DFT results

- VTaN (P4/nmm): PBEsol cell volume per atom 11.4 A^3/atom
- wurtzite ZnSe: PBEsol elastic stiffness coefficient c<sub>33</sub> 124.3 GPa, elastic stiffness coefficient c<sub>44</sub> 23.33 GPa, Poisson's ratio (Hill) 0.312, speed of sound (longitudinal, polycrystalline) 4.390 km/s, isotropic aggregate V<sub>S</sub> 2.293 km/s, Debye temperature (elastic) 270.9 K; vs experiment: ZnSe (F-43m): longitudinal speed of sound = 4.58 km/s, transverse speed of sound = 2.46 km/s, Debye temperature = 276 K (calorimetric, T→0 limit from published cryogenic heat capacities); ZnSe (zinc blende, F-43m): Poisson's ratio = 0.28
- CdFr<sub>4</sub>P<sub>2</sub> (Pnnm): HSE06 calculated minimum vertical gap between the valence and conduction bands 0.98 eV
- W<sub>3</sub>LiO<sub>9</sub> (P4/mmm): r²SCAN cell volume per atom 13.0 A^3/atom
- rutile GeO<sub>2</sub> (P4<sub>2</sub>/mnm), (100) plane strained biaxially by +4.5%: LDA cell volume per atom 9.7 A^3/atom; vs experiment: unstrained GeO2 (P42/mnm): volume = 9.26 Å³/atom (diffraction)
- GaInScN<sub>3</sub> (P3m1), +2.25% strain along the [1-100] axis, no transverse cell relaxation: GW (G0W0@PBE) calculated E<sub>g</sub>^dir 1.178 eV
- Mg3Sb2 (P-3m1), -0.5% uniaxial strain along [11-20]: r²SCAN (remark: without LO-TO splitting) top zone-centre optical mode 252 cm-1
- AuPt<sub>2</sub>Mg (P4/nmm): r²SCAN formation energy per atom -0.45 eV/atom